First-principles data

Task: estimate the r2SCAN result for orthorhombic PtP2O6 in Pmna, #53 (at 600 K).
Answer: lattice thermal conductivity along the a axis 6.1 W/m-K, κL along b 11 W/m-K and LTC along the c-axis 6.4 W/m-K

Task: estimate the r2SCAN result for hexagonal MgO in P63/mmc, #194 (at 300 K).
Answer: lattice thermal conductivity along the a axis 24 W/m-K, κL along b 24 W/m-K and LTC along the c-axis 17 W/m-K
Experiment gives MgO (Fm-3m) a thermal conductivity of 53 W/(m K) (300 K, time-domain thermoreflectance) and a thermal conductivity of 42 W/(m K) (ceramic, 293 K, commercial material).

Task: estimate the r²SCAN+rVV10 result for tetragonal Mg4MnSe5 in I-4, #82 (at 300 K).
Answer: lattice thermal conductivity along the a axis 16 W/m-K, κL along b 16 W/m-K and LTC along the c-axis 15 W/m-K

Task: estimate the r2SCAN result for orthorhombic InTaO4 in Pnc2, #30 (at 300 K).
Answer: lattice thermal conductivity along the a axis 12 W/m-K, κL along b 11 W/m-K and LTC along the c-axis 8.9 W/m-K

Q: What does r2SCAN give for triclinic ZnGa2Se3S in P1, #1 (at 300 K)?
A: The lattice thermal conductivity along the a axis is 8.6 W/m-K, the κL along b is 8.7 W/m-K and the LTC along the c-axis is 11 W/m-K.

Task: estimate the r2SCAN result for tetragonal ordered Mg0.5Zn0.5SiP2 in I-4, #82 (at 600 K).
Answer: lattice thermal conductivity along the a axis 8.7 W/m-K, κL along b 8.7 W/m-K and LTC along the c-axis 8.8 W/m-K

Q: What does r²SCAN+U give for monoclinic Cr4OF11 in C2, #5 (at 300 K)?
A: The lattice heat conductivity is 13 W/m-K, the lattice thermal conductivity without isotope scattering is 13 W/m-K, the phonon thermal conductivity κph in grains of size 100 nm is 9.1 W/m-K, the thermal diffusivity of the lattice is 4.7 mm²/s, the isochoric heat capacity Cv is 2.86 MJ/(m³ K) and the mode-heat-capacity-weighted average anharmonic linewidth as a percentage of frequency is 1.4.

Task: estimate the r2SCAN result for tetragonal BaCa4Cu2N4 in P4/ncc, #130 (at 300 K).
Answer: lattice heat conductivity 3.9 W/m-K, lattice thermal conductivity without isotope scattering 4.0 W/m-K, phonon thermal conductivity κph in grains of size 100 nm 2.7 W/m-K, thermal diffusivity of the lattice 2.1 mm²/s, isochoric heat capacity Cv 1.85 MJ/(m³ K) and mode-heat-capacity-weighted average anharmonic linewidth as a percentage of frequency 1.5

Q: What does r2SCAN give for orthorhombic BaLaGa3O7 in Cmm2, #35 (at 300 K)?
A: The lattice heat conductivity is 1.7 W/m-K, the lattice thermal conductivity without isotope scattering is 1.7 W/m-K, the phonon thermal conductivity κph in grains of size 100 nm is 1.5 W/m-K, the thermal diffusivity of the lattice is 0.81 mm²/s, the isochoric heat capacity Cv is 2.16 MJ/(m³ K) and the mode-heat-capacity-weighted average anharmonic linewidth as a percentage of frequency is 3.8.

Task: estimate the r²SCAN+rVV10 result for monoclinic ordered Ba0.2Ca0.8Te in C2/m, #12 (at 600 K).
Answer: lattice thermal conductivity along the a axis 1.9 W/m-K, κL along b 2.2 W/m-K and LTC along the c-axis 1.9 W/m-K

Task: estimate the r2SCAN result for full-Heusler Fe2TiGe (at 600 K).
Answer: lattice heat conductivity 22 W/m-K, lattice thermal conductivity without isotope scattering 25 W/m-K, phonon thermal conductivity κph in grains of size 100 nm 18 W/m-K, thermal diffusivity of the lattice 6.6 mm²/s, isochoric heat capacity Cv 3.40 MJ/(m³ K) and mode-heat-capacity-weighted average anharmonic linewidth as a percentage of frequency 0.40

Q: What does r2SCAN give for trigonal SrZn2N2 in P-3m1, #164 (at 600 K)?
A: The lattice heat conductivity is 4.0 W/m-K, the lattice thermal conductivity without isotope scattering is 4.1 W/m-K, the phonon thermal conductivity κph in grains of size 100 nm is 3.3 W/m-K, the thermal diffusivity of the lattice is 1.4 mm²/s, the isochoric heat capacity Cv is 2.96 MJ/(m³ K) and the mode-heat-capacity-weighted average anharmonic linewidth as a percentage of frequency is 7.6.

Task: estimate the r²SCAN+rVV10 result for orthorhombic BaTm2S4 in Pnma, #62 (at 300 K).
Answer: lattice thermal conductivity along the a axis 3.1 W/m-K, κL along b 6.0 W/m-K and LTC along the c-axis 3.0 W/m-K

Q: What does r2SCAN give for orthorhombic MgScCrS4 in Imma, #74 (at 300 K)?
A: The lattice heat conductivity is 13 W/m-K, the lattice thermal conductivity without isotope scattering is 14 W/m-K, the phonon thermal conductivity κph in grains of size 100 nm is 6.0 W/m-K, the thermal diffusivity of the lattice is 7.4 mm²/s, the isochoric heat capacity Cv is 1.81 MJ/(m³ K) and the mode-heat-capacity-weighted average anharmonic linewidth as a percentage of frequency is 0.83.

Q: What does r²SCAN+rVV10 give for trigonal MnS2 in P-3m1, #164 (at 300 K)?
A: The lattice thermal conductivity along the a axis is 59 W/m-K, the κL along b is 59 W/m-K and the LTC along the c-axis is 3.2 W/m-K.

Q: What does r²SCAN+U give for monoclinic Ba2Ni2ClF7 in P21/m, #11 (at 300 K)?
A: The lattice thermal conductivity along the a axis is 1.3 W/m-K, the κL along b is 2.1 W/m-K and the LTC along the c-axis is 1.5 W/m-K.

Q: What does r2SCAN give for monoclinic SrMgB2O5 in P21/c, #14 (at 300 K)?
A: The lattice heat conductivity is 2.3 W/m-K, the lattice thermal conductivity without isotope scattering is 2.4 W/m-K, the phonon thermal conductivity κph in grains of size 100 nm is 1.9 W/m-K, the thermal diffusivity of the lattice is 0.99 mm²/s, the isochoric heat capacity Cv is 2.32 MJ/(m³ K) and the mode-heat-capacity-weighted average anharmonic linewidth as a percentage of frequency is 2.5.

Task: estimate the r²SCAN+rVV10 result for SnGeSe2 in Pmn21 (at 300 K).
Answer: lattice thermal conductivity along the a axis 4.3 W/m-K, κL along b 0.79 W/m-K and LTC along the c-axis 1.9 W/m-K

Q: What does r2SCAN give for SbO2F in C2/c (at 600 K)?
A: The lattice thermal conductivity along the a axis is 8.4 W/m-K, the κL along b is 8.1 W/m-K and the LTC along the c-axis is 12 W/m-K.

Task: estimate the r²SCAN+rVV10 result for Sr2SiTe2S2 in P21/m (at 600 K).
Answer: lattice heat conductivity 0.61 W/m-K, lattice thermal conductivity without isotope scattering 0.61 W/m-K, phonon thermal conductivity κph in grains of size 100 nm 0.53 W/m-K, thermal diffusivity of the lattice 0.42 mm²/s, isochoric heat capacity Cv 1.43 MJ/(m³ K) and mode-heat-capacity-weighted average anharmonic linewidth as a percentage of frequency 7.1

Task: estimate the r2SCAN result for rhombohedral Cu3TaTeSe3 in R3m, #160 (at 600 K).
Answer: lattice heat conductivity 2.1 W/m-K, lattice thermal conductivity without isotope scattering 2.1 W/m-K, phonon thermal conductivity κph in grains of size 100 nm 1.4 W/m-K, thermal diffusivity of the lattice 1.2 mm²/s, isochoric heat capacity Cv 1.73 MJ/(m³ K) and mode-heat-capacity-weighted average anharmonic linewidth as a percentage of frequency 4.5

Task: estimate the r²SCAN+U result for stibivanite (VSb2O5) in C2/c, #15 (at 600 K).
Answer: lattice thermal conductivity along the a axis 1.4 W/m-K, κL along b 0.66 W/m-K and LTC along the c-axis 2.5 W/m-K

Q: What does r2SCAN give for rhombohedral CaSc2TiO6 in R3, #146 (at 300 K)?
A: The lattice thermal conductivity along the a axis is 7.5 W/m-K, the κL along b is 7.5 W/m-K and the LTC along the c-axis is 6.9 W/m-K.

Q: What does r2SCAN give for monoclinic Mg7Si8O22(O2) in C2/m, #12 (at 600 K)?
A: The lattice thermal conductivity along the a axis is 1.8 W/m-K, the κL along b is 2.3 W/m-K and the LTC along the c-axis is 4.3 W/m-K.